DFT results

## CsRb(ClO3)2 (C2/c, #15)
r2SCAN results
m_e* (4° from a*): 3.2 m_0
effective electron mass at 4° to the c direction: 10 m_0
m_e*[010]: 17 m_0

## Ge2O3 (0001) (R-3, #148), terminated by Ge over 3 O, from the bulk band edges
HSE06 results
E_vac − E_CBM: 2.06 eV

## NaYZnSe3 (P2_1/m, #11)
r2SCAN+rVV10 results
energy above the convex hull: 89 meV/atom
E_coh: 4.06 eV atom⁻¹
mass density: 4.47 g cm⁻³

## CeScSi (I4/mmm, #139)
r2SCAN results
bulk modulus B_0: 62 GPa

## C7H6AgNO2 (Pna21)
HSE06 results
calculated E_g^dir: 3.69 eV
calculated SOC-corrected band gap: 3.67 eV

## CaPt5Sb (R-3, #148)
r2SCAN results
calculated E_gap: 0.00 eV

## V6Ga2C (I4/mmm, #139)
PET-MAD-S 1.6 (machine-learned potential) results
bulk modulus B_0: 178 GPa

## Ta4VSi3 (I4/mcm)
r2SCAN results
reflectance (λ = 450 nm): 53 %
reflectance (λ = 550 nm): 54 %
reflectance (λ = 633 nm): 57 %
reflectance (λ = 650 nm): 57 %

## urea (CH4N2O), at a pressure of 2 GPa
LDA results
electron band mass: 0.78 m_0

## TlVO2(SO4)·3H2O (P2_1, #4)
r2SCAN results
energy above the convex hull: 1 meV/atom
E_coh: 4.17 eV atom⁻¹
mass density: 3.74 g cm⁻³
ΔH_f (incl. SOC): -1.420 eV atom⁻¹

## Ca2PtP2 (C2/m, #12)
r2SCAN results
ρλ figure of merit along the worst transport axis: 225 ×10⁻¹⁶ Ω m²

## HgBe4STe4 (R3m)
PET-MAD-S 1.6 (machine-learned potential) results
bulk modulus B_0: 54 GPa

## TaNbGaC (P6_3/mmc, #194), random solid solution
r2SCAN results
average Ta–C nearest-neighbor distance: 2.17 Å
average Nb–C nearest-neighbor distance: 2.19 Å

## CoAu8 (I4/mmm)
r2SCAN results
cell volume per atom: 17.0 Å3/atom

## Fm-3m BaSe(100) on F-43m LuNiSb(110)
r2SCAN+rVV10 with HSE06 band edges results
valence band offset (BaSe relative to LuNiSb): -2.56 eV
conduction band offset (BaSe relative to LuNiSb): -0.24 eV

## MnRuRhGe (F-43m, #216)
MACE-MPA-0 (machine-learned potential) results
lowest q = 0 optical phonon frequency ν_opt (minus sign if imaginary): 185.6 cm-1

## cubic Laves phase cerium dialuminide
HSE06 results
lattice parameter along the a axis: 8.075 Å
expt.: a = 8.06 Å (C15 (Cu2Mg type), diffraction)

## InAlO2 (R-3m)
r2SCAN+rVV10 results
mass density: 6.21 g cm⁻³
signed distance to the hull of all other phases (positive above): 60 meV/atom
E_coh: 5.47 eV atom⁻¹
electronic DOS g(E_F): 0.00 per eV per atom

## Pd5Bi2 (Cccm)
r2SCAN results
average Bader charge of Pd: -0.23 e
average Bader charge of Bi: 0.57 e

## PdRhTe3 (Cmc2_1, #36)
r2SCAN results
Drude plasma frequency: 3.41 eV
v_F,rms: 4.08 ×10⁵ m/s
ρ·λ: 18.8 ×10⁻¹⁶ Ω m²
lowest Drude plasma frequency: 3.17 eV
maximum plasma energy ħω_p: 3.81 eV
best-axis ρλ: 15.5 ×10⁻¹⁶ Ω m²

## Cs2PuI2Cl4 (I4/mmm)
r2SCAN+rVV10 results
magnetization M: 0.00 μB/atom

## orthorhombic gallium ferrite
HSE06 results
calculated E_gap: 3.64 eV
expt.: band gap 2.2 eV (orthorhombic Pna21, powder, 300 K, UV-vis diffuse reflectance)

## KBaYSi2O7 (P2_1/c, #14), barium-site vacancy
r2SCAN with HSE06 band edges results
remark: further charges may be stable
no-phonon line energy for electron trapping by the defect in charge state -1: 4.77 eV
Franck-Condon shift d_FC for capture of an electron by a center of charge -1: 1.40 eV
mean phonon energy ħω for electron capture at q = -1: 66 meV
lower-bound estimate of the Huang–Rhys parameter S for electron trapping in charge state -1: 21.2
classical activation energy for non-radiative electron capture by a centre of charge -1: 2.04 eV
emission maximum assuming radiative electron capture by a center of charge -1: 3.37 eV

## GeAs4Se7 (P-3m1)
r2SCAN+rVV10 results
energy above the convex hull: 59 meV/atom
E_coh: 3.05 eV atom⁻¹
mass density: 5.60 g cm⁻³